{"formula": "orthorhombic Ba4Ti3O10", "sg": "Cmce", "xc": "r2SCAN+rVV10", "shear modulus G [GPa]": 54, "tensile modulus [GPa]": 140}
{"formula": "tetragonal SrCu2Ge2", "sg": "I4/mmm", "xc": "r2SCAN+SOC", "mean atomic volume [Å³/atom]": 18.4}
{"formula": "rhombohedral K8PuO6", "sg": "R-3", "xc": "r2SCAN+rVV10", "monolayer thickness between outermost atomic centers [angstrom]": 5.26, "layer strain upon isolation from the bulk [%]": 0.8, "interlayer d-spacing of the bulk [angstrom]": 10.02, "shortest interatomic distance between layers [angstrom]": 4.94}
{"formula": "C15 ZrFe2", "sg": "Fd-3m", "xc": "r2SCAN meta-GGA", "mean atomic volume [Å³/atom]": 14.9, "lab value": "volume 14.83 Å³/atom (diffraction)"}
{"formula": "brannerite-type ZnV2O6", "sg": "C2/m", "case": "Zn vacancy", "xc": "r2SCAN with HSE06 band edges", "E(4+/3+) - E_VBM [eV]": 0.33, "E_CBM - E(4+/3+) [eV]": 3.48, "E(3+/2+) - E_VBM [eV]": 0.90, "E_CBM - E(3+/2+) [eV]": 2.91, "E(2+/2−) - E_VBM [eV]": 1.45, "E_CBM - E(2+/2−) [eV]": 2.37}
{"formula": "P63/mmc K3Bi(0001) on F-43m BP(111)B", "xc": "r2SCAN+rVV10 with HSE06 band edges", "barrier height for electrons going from BP to K3Bi [eV]": -1.55}
{"formula": "monoclinic Li2Th(AsO4)2", "sg": "P2_1/c", "xc": "r2SCAN shifted to the HSE06 gap", "refractive index along the b axis at 589 nm": 1.76, "RI at 589 nm (vibration direction 44° from a)": 1.77, "refractive index at 589 nm at 28° to the c axis": 1.80}
{"formula": "orthorhombic Mn3RhH", "sg": "Ama2", "xc": "r2SCAN meta-GGA", "heat of formation [eV per atom]": -0.22}
{"formula": "monoclinic thallium perrhenate", "sg": "P2_1/c", "xc": "r2SCAN meta-GGA", "hole effective mass at 30° from the normal to the ab plane [m₀]": 2.5, "hole mass mh at 12 degrees from [10−1] [m₀]": 3.1, "m*h,b [m₀]": 4.0}
{"formula": "triclinic Li16Mn7NbTe8O48", "sg": "P1", "xc": "r2SCAN+U", "theoretical density [g/cm^3]": 5.15, "energy above the lowest-energy combination of other phases [meV per atom]": 67}
{"formula": "trigonal NiMnAsO6", "sg": "P-31c", "xc": "r2SCAN+U", "C11 [GPa]": 361, "C12 [GPa]": 145, "C13 [GPa]": 94.5, "C33 [GPa]": 220, "C44 [GPa]": 74.9, "C15 [GPa]": -14.0}
{"formula": "monoclinic Ba4AgAs", "sg": "P2/m", "xc": "HSE06+D3(BJ)", "calculated energy gap [eV]": 0.00}
{"formula": "MnNiSi", "sg": "Pnma", "xc": "r2SCAN meta-GGA", "theoretical density [g/cm^3]": 6.56, "energy above the lowest-energy combination of other phases [meV per atom]": -70, "E_coh per atom [eV per atom]": 4.71, "N(EF) [per eV per atom]": 0.24}
{"formula": "Pt(001)/SrHfO3(001)", "xc": "r2SCAN+rVV10 with HSE06 band edges", "n-type SBH [eV]": 2.67}
{"formula": "tetragonal Cs10Mg7Zn3As10", "sg": "P-4m2", "xc": "HSE06 hybrid DFT", "calculated energy gap [eV]": 1.20}
{"formula": "monoclinic SrAg3In6", "sg": "P2_1/m", "xc": "r2SCAN meta-GGA", "avg. Bader vol. (Sr) [Å³]": 19.5, "avg. Bader vol. (Ag) [Å³]": 23.5, "avg. Bader vol. (In) [Å³]": 25.0}
{"formula": "C28H30N4O14S2", "sg": "P-1", "xc": "HSE06 hybrid DFT", "calculated lowest direct bandgap [eV]": 4.27, "calculated energy gap including spin-orbit interaction [eV]": 4.23}
{"formula": "orthorhombic SrCu2GaSi", "sg": "Imm2", "xc": "r2SCAN meta-GGA", "heat of formation [eV per atom]": -0.30}
{"formula": "monoclinic AgCdAlTe3", "sg": "Cm", "case": "holes in the valence band", "xc": "HSE06 + spin-orbit coupling", "thermopower S with 1e+18 carriers/cm³ at 600 K [μV/K]": 569, "thermopower S with 1e+19 carriers/cm³ at 600 K [μV/K]": 373, "thermopower S with 1e+20 carriers/cm³ at 600 K [μV/K]": 191, "thermopower S with 1e+21 carriers/cm³ at 600 K [μV/K]": 48}
{"formula": "tetragonal Ti3Ni4Bi2Sb2", "sg": "I-42m", "xc": "r2SCAN meta-GGA", "CBM effective mass [m₀]": 1.20}
{"formula": "Ca2RuSn3", "sg": "P63/mmc", "xc": "r2SCAN meta-GGA", "main component Vzz of the EFG tensor at Ca [×10²¹ V/m²]": 0.79, "Ca-site field-gradient asymmetry parameter": 0.00, "Ca quadrupolar coupling constant CQ (absolute value) [MHz]": 0.778, "frequency of the uppermost Ca NQR line [MHz]": 0.167, "main component Vzz of the EFG tensor at Ru [×10²¹ V/m²]": 3.60, "Ru-site field-gradient asymmetry parameter": 0.00}
{"formula": "tetragonal sodium octafluoroprotactinate(V)", "sg": "I4/mmm", "case": "conduction-band electrons", "xc": "r2SCAN + spin-orbit coupling", "remark": "The electrons are so heavy that they may hop rather than move in bands, which the calculation assumes", "thermopower S with 1e+18 carriers/cm³ at 600 K [μV/K]": -860, "thermopower S with 1e+19 carriers/cm³ at 600 K [μV/K]": -661, "thermopower S with 1e+20 carriers/cm³ at 600 K [μV/K]": -463, "thermopower S with 1e+21 carriers/cm³ at 600 K [μV/K]": -261}
{"formula": "rhombohedral BaCdSn2O6", "sg": "R32", "xc": "DFT (PBEsol)", "remark": "doubtful", "hole conductivity effective mass (directional harmonic mean) [m₀]": 3.068}
{"formula": "orthorhombic Dy2Pt7In16", "sg": "Cmmm", "xc": "r2SCAN meta-GGA", "imaginary part of the dielectric constant due to interband transitions at 3 eV": 13, "imaginary part of the dielectric constant due to interband transitions at 5 eV": 5.9}